What is the first electron affinity of Yb? It is zero or negative, since the atom doesn't bind an extra electron. The first electron affinity of Zr is 42 kJ/mol.